{"compound": "AsPSnZn", "space_group": "R3m, rhombohedral", "method": "HSE06 + spin-orbit coupling", "intrinsic σ/τ along the a axis at 300 K [×10¹⁸ per Ω m s]": 1.6e-05, "intrinsic σ/τ along the a axis at 600 K [×10¹⁸ per Ω m s]": 0.013, "intrinsic σ/τ along the a axis at 900 K [×10¹⁸ per Ω m s]": 0.17, "c-axis electrical conductivity per relaxation time σ/τ of the undoped material at 300 K [×10¹⁸ per Ω m s]": 1e-05, "c-axis electrical conductivity per relaxation time σ/τ of the undoped material at 600 K [×10¹⁸ per Ω m s]": 0.0084, "c-axis electrical conductivity per relaxation time σ/τ of the undoped material at 900 K [×10¹⁸ per Ω m s]": 0.11}
{"compound": "AuClCs2", "space_group": "R3m, rhombohedral", "method": "r2SCAN", "remark": "without LO-TO splitting", "highest phonon wavenumber at q = 0 (without LO–TO splitting) [cm^-1]": 115}
{"compound": "AuBr2I3Rb2", "space_group": "P-1, triclinic", "method": "HSE06", "calculated energy gap [eV]": 0.70}
{"compound": "Sb2Se5W", "space_group": "P3, trigonal", "method": "r²SCAN+rVV10", "ρ_calc [g/cm^3]": 6.75, "ΔE vs. competing phases [meV/atom]": 41, "crystal binding energy relative to isolated atoms [eV per atom]": 3.81}
{"compound": "C4H3F2N", "space_group": "Pbca, orthorhombic", "method": "DD-RSH-CAM", "calculated minimum direct band gap [eV]": 6.779}
{"compound": "AcAsO2Ti", "space_group": "Cmcm, orthorhombic", "method": "r2SCAN", "electric field gradient (EFG) Vzz at arsenic nuclei [×10²¹ V/m²]": -17.9, "η of the EFG at As": 0.17, "unsigned quadrupole coupling constant (QCC) of As [MHz]": 135, "max. NQR freq. (As) [MHz]": 67.8, "electric field gradient (EFG) Vzz at oxygen nuclei [×10²¹ V/m²]": -1.01, "η of the EFG at O": 0.45}
{"compound": "LaIn2SnTe4", "space_group": "P2/m", "method": "r²SCAN+rVV10", "formation enthalpy [eV per atom]": -0.73}
{"compound": "Au3La3Mg2Sn", "space_group": "Amm2, orthorhombic", "system": "(010)-oriented surface, top layer Au, then La", "method": "r2SCAN", "electron work function [eV]": 3.32}
{"compound": "Ag6In2Sr", "space_group": "P4/mmm, tetragonal", "method": "r2SCAN", "ε2^inter(0.5 eV)": 104, "ε2^inter(0.75 eV)": 69, "ε2^inter(1 eV)": 34, "ε2^inter(1.25 eV)": 17, "ε2^inter(1.5 eV)": 16, "ε2^inter(2 eV)": 10}
{"compound": "Ba3Cl2Si", "space_group": "Immm, orthorhombic", "method": "mBEEF", "remark": "doubtful: it includes the strain energy of another functional's geometry", "formation enthalpy [eV per atom]": -1.69}
{"compound": "B4InZr3", "space_group": "Pmmm, orthorhombic", "method": "PBEsol", "θD^el [K]": 562.2}
{"compound": "Ag2S3Si", "space_group": "P21/c, monoclinic", "system": "holes", "method": "HSE06 + spin-orbit coupling", "maximum PF/τ at 300 K [×10¹⁰ W/(m K² s)]": 8.5, "maximum PF/τ at 600 K [×10¹⁰ W/(m K² s)]": 14}
{"compound": "L21 AlCo2Ta", "system": "Cu incorporated on the Co sublattice, 1 of 16 replaced", "method": "PBEsol", "density of states within about 0.4 eV of the Fermi energy [states/eV per atom]": 0.529, "electron spin polarization in an energy window around EF [%]": 2.37, "net magnetic moment of the simulation cell (spin only) [μB]": 13.81, "maximum atom-resolved spin moment [μB]": 1.026}
{"compound": "HgMgTe2", "space_group": "P-4m2, tetragonal", "system": "biaxially strained by -0.5% in the (001) plane", "method": "vdW-DF3-opt1", "lowest zone-center optical phonon frequency (negative if imaginary) [cm^-1]": 25.17}
{"compound": "Al4GeO8", "space_group": "C2/m, monoclinic", "system": "(20-1)-oriented surface", "method": "r2SCAN", "VBM depth below vacuum [eV]": 8.43}
{"compound": "C8H18N3OP", "space_group": "P-1, triclinic", "method": "r²SCAN+rVV10", "electric field gradient (EFG) Vzz at phosphorus nuclei [×10²¹ V/m²]": -2.30, "η of the EFG at P": 0.52, "electric field gradient (EFG) Vzz at oxygen nuclei [×10²¹ V/m²]": 7.93, "η of the EFG at O": 0.31, "unsigned quadrupole coupling constant (QCC) of O [MHz]": 4.91, "max. NQR freq. (O) [MHz]": 1.45}
{"compound": "Au3FePd8", "space_group": "P-1, triclinic", "method": "r2SCAN", "ρλ along the worst axis [×10⁻¹⁶ Ω m²]": 13.3, "spin polarization of the current [%]": 39}
{"compound": "AgCuS", "space_group": "Cmcm, orthorhombic", "system": "holes", "method": "r²SCAN + spin-orbit coupling", "remark": "The undoped crystal's own electrons and holes change the coefficient by 10 μV/K or more up to 10¹⁹ per cm³ at 600 K and up to 10²⁰ at 900 K, and the second set's often at heavier doping and lower temperature too. Those values, of which some even have their sign reversed, hang on the gap, and on giving electrons and holes the same relaxation time. r2SCAN usually makes a gap too narrow. HSE06 gives these bands a gap of 1.03 eV", "thermoelectric power (TEP) at 600 K with doping of 1e+19 per cubic centimetre [μV K⁻¹]": 337, "thermoelectric power (TEP) at 600 K with doping of 1e+20 per cubic centimetre [μV K⁻¹]": 182, "thermoelectric power (TEP) at 600 K with doping of 1e+21 per cubic centimetre [μV K⁻¹]": 88}
{"compound": "B4C", "space_group": "Cm", "system": "N on C's site, site 2a at 0.57 0 0.92", "method": "DD-RSH-CAM", "E(+1/-1) - E_VBM [eV]": 2.82, "E_CBM - E(+1/-1) [eV]": 1.21}
{"compound": "Hf2In2N", "space_group": "R-3m", "method": "HSE06", "lowest zone-center optical phonon frequency (negative if imaginary) [cm^-1]": 55.50}
{"compound": "Tl4Nb2S11", "space_group": "P-1", "system": "on the r2SCAN+rVV10 structure", "method": "CAM-B3LYP", "calculated smallest direct band-gap energy Eg,dir [eV]": 4.57}
{"compound": "AgO5TiV", "space_group": "C2/c, monoclinic", "method": "r²SCAN + spin-orbit coupling", "remark": "The undoped crystal's own electrons and holes change the coefficient by 10 μV/K or more up to 10¹⁸ per cm³ at 900 K, and the second set's often at heavier doping and lower temperature too. Those values hang on the gap, and on giving electrons and holes the same relaxation time. r2SCAN usually makes a gap too narrow. HSE06 gives these bands a gap of 2.74 eV; The holes are so heavy that they may hop rather than move in bands, which the calculation assumes", "Seebeck coefficient along the most conductive principal axis at 900 K without doping [μV K⁻¹]": -799, "S (undoped, second-best conducting axis, 900 K) [μV K⁻¹]": -557, "intrinsic thermopower along the third most conductive direction at 900 K [μV K⁻¹]": -724}
{"compound": "Al2HfZr", "space_group": "Amm2, orthorhombic", "method": "r2SCAN", "formation enthalpy [eV per atom]": -0.48}
{"compound": "O12Ru2Y5", "space_group": "C2/m, monoclinic", "system": "at T = 300 K", "method": "r2SCAN", "a-axis lattice thermal conductivity [W/m·K]": 9.5, "b-direction phonon thermal conductivity kph [W/m·K]": 14, "κph ∥ c [W/m·K]": 8.2}
{"compound": "h-BN", "system": "interstitial H", "method": "HSE06", "metastable E(+1/0) - E_VBM [eV]": 3.61, "metastable E_CBM - E(+1/0) [eV]": 1.94, "metastable E(0/-1) - E_VBM [eV]": 2.48, "metastable E_CBM - E(0/-1) [eV]": 3.07}
{"compound": "V4WO9", "space_group": "P-1", "method": "r²SCAN+U", "cell volume per atom [Å^3/atom]": 12.6}
{"compound": "MnRu4Ti3", "space_group": "P4/mmm, tetragonal", "method": "r2SCAN", "remark": "metallic, and in good metals electrons carry most of the heat", "Pugh's ductility index (B/G)": 1.97, "compressional wave velocity [km s⁻¹]": 6.41, "vt [km s⁻¹]": 3.53, "average sound velocity [km s⁻¹]": 3.93, "Debye characteristic temperature [K]": 482, "lower limit of lattice thermal conductivity [W/m·K]": 1.3}
{"compound": "HfMgPtZn", "space_group": "F-43m, cubic", "method": "PBEsol", "C44 [GPa]": 80.23, "direction-averaged Drude plasma frequency [eV]": 3.800, "direction-averaged resistivity scaling figure of merit (ρ0λ) [10⁻¹⁶ Ω m²]": 15.13, "isotropic Poisson ratio (VRH)": 0.336, "longitudinal sound velocity vl (polycrystalline) [km s⁻¹]": 4.162, "polycrystalline transverse sound velocity [km s⁻¹]": 2.069}
{"compound": "Li3S4U", "space_group": "I4/mmm, tetragonal", "method": "r2SCAN", "me* [m₀]": 4.50}
{"compound": "InLaPt", "space_group": "P-62m, hexagonal", "method": "r2SCAN", "electric field gradient (EFG) Vzz at lanthanum nuclei [×10²¹ V/m²]": -4.26, "η of the EFG at La": 0.81, "unsigned quadrupole coupling constant (QCC) of La [MHz]": 21.2, "max. NQR freq. (La) [MHz]": 4.23, "electric field gradient (EFG) Vzz at indium nuclei [×10²¹ V/m²]": -1.44, "η of the EFG at In": 0.28}
{"compound": "hcp Os(10-11) on a rhombohedral KBrO3(11-20) substrate", "method": "r²SCAN+rVV10", "d_min (film–substrate) [angstrom]": 1.73, "interfacial dipole shift [eV]": 0.84}
{"compound": "RbClO4", "space_group": "P63mc", "method": "r²SCAN+rVV10", "cell volume per atom [Å^3/atom]": 19.0, "expt.": "RbClO4 (Pnma): volume 16.82 Å³/atom (diffraction)"}